First-principles data

compound  space group  case  functional  remark  result  experimental value
Al3 Pd2 U1  No. 191  -  PET-OMat-S (machine-learned potential)  not the ground state  E_f -0.6 eV/atom  -
H2 Po1 Ra2  No. 139  -  r2SCAN+rVV10  -  cell volume per atom 30 Å3/atom  -
C10H20MgO12  No. 2  -  HSE06+D3(BJ)  doubtful  harmonic mean of the directional hole effective masses 4.297 m_0  -
Ca2 K3 Te6 U1  No. 12  at 300 kelvin  r2SCAN+rVV10  -  frequency at 50% cumulative lattice thermal conductivity for 100 nm grains 42 cm⁻¹; frequency at 90% cumulative lattice thermal conductivity for 100 nm grains 77 cm⁻¹  -
InAlSnF6  Cm  -  r2SCAN+rVV10  -  average net Bader charge per In atom 0.96 e; average net Bader charge per Al atom 2.63 e; average net Bader charge per Sn atom 1.61 e; average net Bader charge per F atom -0.87 e  -
Hf1 Pt8 Rh2  No. 12  -  r2SCAN  -  Hf 5d electron count per atom (filled states) 2.9; occupied Hf 5d band centre relative to E_F -3.86 eV; Rh 4d electron count per atom (filled states) 8.2; occupied Rh 4d band centre relative to E_F -2.59 eV; Pt 5d electron count per atom (filled states) 8.9; occupied Pt 5d band centre relative to E_F -3.55 eV  -
wurtzite zinc sulphide  No. 186  +1.2% uniaxial strain parallel to [11-20]  HSE06+BSE  -  refractive index n at 589 nm with electron-hole interaction 2.605  unstrained ZnS (F-43m): refractive index = 2.364 (at 600 nm, minimum deviation in a prism)
As1 N3 Ti4  No. 194  -  r2SCAN  -  ε_2 at 0.5 eV excluding the intraband (Drude) term 89; ε_2 at 0.75 eV excluding the intraband (Drude) term 63; ε_2 at 1 eV excluding the intraband (Drude) term 68; ε_2 at 1.25 eV excluding the intraband (Drude) term 48; ε_2 at 1.5 eV excluding the intraband (Drude) term 39; ε_2 at 2 eV excluding the intraband (Drude) term 18  -
Au1 Cd1 Sc2  No. 123  -  WC  -  electronic density of states near the Fermi level (within about 0.4 eV) 0.941 states/eV per atom  -
PbO2 (lead dioxide)  No. 12  at 300 kelvin  r2SCAN  -  frequency at 50% cumulative lattice thermal conductivity for 100 nm grains 72 cm⁻¹; frequency at 90% cumulative lattice thermal conductivity for 100 nm grains 196 cm⁻¹  -
Br3 Cd2 Cl4 Cs3  No. 71  -  r2SCAN+rVV10  -  nearest-neighbour Cd–Cl distance 2.57 Å; nearest-neighbour Cd–Br distance 2.73 Å; nearest-neighbour Cs–Cl distance 3.42 Å; nearest-neighbour Cs–Br distance 3.61 Å  -
LaNiAl  P21/c  -  r2SCAN  -  cell volume per atom 21 Å3/atom  -
C5 Ru1 Se5  No. 15  at 2 GPa  r2SCAN+rVV10  -  cell volume per atom 22 Å3/atom  -
1L α-In2Se3 (tetrahedral In down) contacted by Re(0001)  -  -  r2SCAN+rVV10  the sheet didn't stay whole  rigid work of separation 2.744 J m⁻²; interlayer spacing at the contact 2.231 Å; work function Φ of the contact 5.231 eV; sheet-induced vacuum level shift 0.064 eV  -
P3 Sc4  No. 166  -  r2SCAN  -  real relative permittivity (n² − k²) at 633 nm 1.4; imaginary part of the relative permittivity at 633 nm 7.0  -
C9H6N12S4Zn4  No. 160  -  r2SCAN  -  NLO coefficient d_powder 1.35 pm/V; largest second-harmonic generation d coefficient for all-parallel polarisations 1.90 pm/V; Miller's rule coefficient Δ 0.128 pm/V  -
Ag1 Cl4 Pb1 Tl1  No. 11  -  r2SCAN+rVV10  -  E_f -1.1 eV/atom  -
NiP2O6  C2/c  (11-1) surface, ending in O over Ni (out of NiO), O, PO, O, O, O, PO, P (out of PO) and O, from the bulk band edges  r2SCAN+U  -  surface ionization potential 9.1 eV  -
Ag1 Cd1 Cu1 Ge1 S4  No. 82  -  PET-MAD-S 1.6 (machine-learned potential)  -  bulk modulus K 64 GPa  -
YNiO3 (yttrium nickelate)  No. 167  -  r2SCAN  -  Curie point 457 K; magnetic transition temperature (MFA) 729 K; Weiss temperature θ_W 729 K; magnon energy bandwidth 951 meV  -
As1 O6 Pt1 Ra1  No. 149  -  r2SCAN  -  DOS at the Fermi level (SOC included) 0.12 per eV per atom  -
Ca1 O2 Zn1  No. 152  silver substitutional on zinc (AgZn), site fraction 1/9  r2SCAN  -  net spin magnetisation per cell 1 Bohr magnetons; maximum site-projected spin moment 0.275 Bohr magnetons  -
MnPSe4  C2/m  -  r2SCAN+rVV10  -  bulk modulus K 39 GPa  -
Ba1 Ca1 Ga3  No. 63  -  r2SCAN  -  real relative permittivity (n² − k²) at 633 nm -0.84; imaginary part of the relative permittivity at 633 nm 15  -